| Element | Ionization energy (eV) |
|---|---|
| Pu | 6.03 |
| Am | 5.97 |
| Cm | 5.99 |
| Bk | 6.20 |